Calculated properties

When WMoF6 (R-3) is calculated with r²SCAN + spin-orbit coupling, the magnetocrystalline anisotropy energy per unit volume is -9.60 MJ/m³ and the magnetic anisotropy energy (MAE) is -3.4 meV per magnetic atom.
When a (0 1 1) slab of monoclinic K3SbO4 (P2/c) is calculated with r²SCAN, the surface energy is 0.34 J/m2.
When chalcopyrite silver aluminum telluride is calculated with r²SCAN+rVV10, the centroid of the occupied Te 5p PDOS (E_VBM = 0) is -2.67 eV.
We ran r²SCAN on ye'elimite (calcium sulfoaluminate) (I-43m) and found that its splitting of the top two valence bands is 0.00 eV.
We ran r²SCAN on tetragonal Ti2CoNi9 (P4/mmm) and found that its interband contribution to ε2 at 3 eV is 20 and its interband contribution to ε2 at 5 eV is 7.1.
We ran r²SCAN on PtCu2 (I41/amd) (remark: metallic, and in good metals electrons carry most of the heat) and found that its bulk/shear modulus ratio is 3.25, its longitudinal acoustic velocity is 4.48 km s⁻¹, its vt is 2.09 km s⁻¹, its average sound velocity is 2.36 km s⁻¹, its T_Debye is 299 K and its minimum lattice thermal conductivity is 0.88 W m-1 K-1.
We ran r²SCAN on the (100) surface of BaLaCuS3 (Pnma) (ending in half a plane of Cu over S, Ba, S, S, La, La, S, S, Ba, S and 2 Cu) and found that its surface energy is 0.58 J/m2.
We ran r²SCAN on cubic MgTiRhAl (F-43m) (remark: without LO-TO splitting) and found that its highest optical phonon frequency at Γ is 369 cm^-1.
We ran r²SCAN on tetragonal HfZrTaO6 (I4mm) and found that its calculated density is 9.487 g/cm³, its average nearest-neighbor distance ⟨dNN⟩ is 2.164 angstrom, its lattice parameter a is 3.572 angstrom, its c-axis lattice parameter is 15.00 angstrom and its average of the 8 shortest interatomic distances from the Ta site is 2.153 angstrom.
We ran r²SCAN + spin-orbit coupling on electrons in the conduction band of cubic Mg3ZnTe4 (P-43m) and found that its (PF/τ)_max (900 K, abs(S) ≥ 100 μV/K) is 18 ×10¹⁰ W/(m K² s).
We ran r²SCAN+rVV10 on hexagonal TaS2(0001) on cubic Mg2Ge(111) (remark: this method failed a lab check: work of separation) and found that its work of separation W_sep is 1.12 J/m2.
We ran MACE-MPA-0 (machine-learned potential) on tetragonal LaZnSn2Si (I4mm) and found that its lowest zone-center optical phonon frequency (negative if imaginary) is 39.64 cm^-1.
We ran r²SCAN+D3(BJ)-ATM on Bi2O2S (Pnnm) and found that its formation energy is -1.11 eV/atom.
When monoclinic ZrSi2O6 (C2/c) is calculated with DD-RSH-CAM with spin-orbit coupling, the computed energy gap is 9.17 eV.
We ran r²SCAN on orthorhombic YTi4N6 (Cmcm) and found that its principal EFG component Vzz at the Y site is 7.12 ×10²¹ V/m² and its electric field gradient asymmetry η at the yttrium nucleus is 0.01.
When orthorhombic hafnium oxide (Pnma) is calculated with PBE0 (remark: without LO-TO splitting), the highest optical phonon frequency at Γ is 777 cm^-1. As measured, HfO2 (P21/c) has a highest zone-centre phonon of 773 cm⁻¹ (Raman scattering).
When orthorhombic NbRuP (Pnma) is calculated with r²SCAN, the modulus of rigidity is 124 GPa, the elastic modulus (E) is 323 GPa, the negative ratio of transverse to axial strain is 0.30, the calculated density is 8.84 g/cm³, the bulk modulus under hydrostatic loading is 267 GPa and the universal anisotropy index (5G_V/GR + KV/KR − 6) is 0.13.
When monoclinic GdNiB5O10 (P2_1/c) is calculated with r²SCAN+U, the cell volume per atom is 8.9 A^3/atom. As measured, GdNiB5O10 (P21/c) has a volume of 8.91 Å³/atom (diffraction).
When a (0 0 1) slab of tetragonal AgIn3P2Te2 (P-4m2) (top layer a half-occupied layer of Ag, then Te, from the bulk band edges) is calculated with r²SCAN+rVV10, the VBM depth below vacuum is 4.78 eV.
When monoclinic RbPuI6 (C2/m) is calculated with r²SCAN+rVV10, the formation energy is -1.04 eV/atom.
When a neutral Ta vacancy (next to 6 Mo, 2 Nb and 6 Ta) in orthorhombic Ta4NbMo3 (Pmmm) (32-atom simulation cell, with respect to the elemental phases) is calculated with rMS-RPBEl (remark: doubtful: it includes the strain energy of another functional's geometry), the E_f is 4.26 eV.
We ran rVV10 on rhombohedral Ta4GeS7 (R3m) (pair arrangement: intermediate) and found that its density of states N(E) averaged over approximately EF ± 0.4 eV is 0.586 states/eV per atom and its E_int of the pair (< 0 for attraction) is 0.034 eV.
We ran r²SCAN on tetragonal SrNiGeN (P4/nmm) and found that its mean Bader effective charge QB of Sr is 1.48 e, its mean Bader effective charge QB of Ni is -0.18 e, its mean Bader effective charge QB of Ge is 0.41 e and its mean Bader effective charge QB of N is -1.70 e.
When amorphous Zn60In30W10 oxide is calculated with r²SCAN+rVV10 (remark: a learned potential made the glass; this method failed its lab check; its conductivities tend to be low), the Allen–Feldman thermal conductivity κAF at T = 100 K is 0.428 W m-1 K-1, the Allen–Feldman thermal conductivity κAF at T = 150 K is 0.546 W m-1 K-1, the Allen–Feldman thermal conductivity κAF at T = 200 K is 0.626 W m-1 K-1, the Allen–Feldman thermal conductivity κAF at T = 250 K is 0.680 W m-1 K-1, the Allen–Feldman thermal conductivity κAF at T = 400 K is 0.761 W m-1 K-1 and the Allen–Feldman thermal conductivity κAF at T = 500 K is 0.785 W m-1 K-1.